compound & space group & system & functional & remark & result & experimental value \\
\hline
orthorhombic C3H3O2Br & #36 & - & r2SCAN+rVV10 & - & atomic volume 11.6 Å³/atom & volume 12.60 Å³/atom (291 K, diffraction) \\
rhombohedral ScIn2B2N5 & #160 & - & r²SCAN & - & atomic volume 11.5 Å³/atom & - \\
monoclinic YCuOS & #4 & - & r²SCAN & - & energy above the hull (EAH) 138 meV per atom; cohesion energy 5.60 eV atom⁻¹; mass density 4.09 g/cm3 & - \\
cubic SrGeF6 & #225 & - & GGA-PBEsol & - & ΔEf -3.08 eV atom⁻¹ & - \\
NiAs-type ZrTe & - & - & r²SCAN & - & magnetic moment per atom 0.00 Bohr magnetons per atom & - \\
trigonal Pd3TeSSe4 & #156 & (0001) biaxial strain, ε = +1% & r2SCAN+D3(BJ) & - & computed band gap 0.00 eV & - \\
monoclinic Mg7In2Ga2 intermetallic & #12 & - & r²SCAN & - & ΔEf -0.08 eV atom⁻¹ & - \\
La4SnSbSe2 & P2/m & - & r2SCAN+rVV10 & - & interband ε2 at 0.5 eV 2.9; interband ε2 at 0.75 eV 3.6; interband ε2 at 1 eV 7.2; interband ε2 at 1.25 eV 9.0; interband ε2 at 1.5 eV 8.6; interband ε2 at 2 eV 7.7 & - \\
CO2-III & - & external pressure of 8 GPa & rVV10 & - & atomic volume 10.4 Å³/atom & CO2 (Pa-3) at ambient pressure: volume 14.82 Å³/atom (150 K, diffraction) \\
monoclinic Al7BN8 & #8 & Hf(Al), Wyckoff position 4b at (0.34, 0.24, 0.17) & r2SCAN with HSE06 band edges & - & (+1/0) level relative to the valence band maximum 3.86 eV; (+1/0) level's depth below the conduction band minimum 1.22 eV; (0/-1) level relative to the valence band maximum 4.28 eV; (0/-1) level's depth below the conduction band minimum 0.81 eV & - \\
Y2ZnSe4 spinel & - & 600 K & r2SCAN+rVV10 & - & ω at 50% κph accumulation (100 nm grains) 42 cm-1; ω at 90% κph accumulation (100 nm grains) 125 cm-1 & - \\
orthorhombic MgAg3Sn intermetallic & #63 & - & r²SCAN & - & reflectivity at 450 nm 64 %; reflectivity at 550 nm 65 %; reflectivity at 633 nm 67 %; reflectivity at 650 nm 68 % & - \\
LaFe2Si & C2/m & - & LDA & - & density of electronic states g(E) within roughly 0.4 eV on either side of the Fermi level 0.848 states/eV per atom; spin polarization near the Fermi level -11.58 %; maximum atom-resolved spin moment 1.734 Bohr magnetons & - \\
rhombohedral Ga3Al4P3As4 & #160 & - & GGA-PBEsol & without LO-TO splitting & highest Γ-point phonon frequency 441 cm-1 & - \\
cubic Co2MoGa intermetallic & #225 & - & r²SCAN & - & mean Co Bader volume 11.9 Å³; mean Mo Bader volume 14.2 Å³; mean Ga Bader volume 12.2 Å³ & - \\
Ne & Fm-3m & - & r2SCAN+D4 & - & atomic volume 17.3 Å³/atom & - \\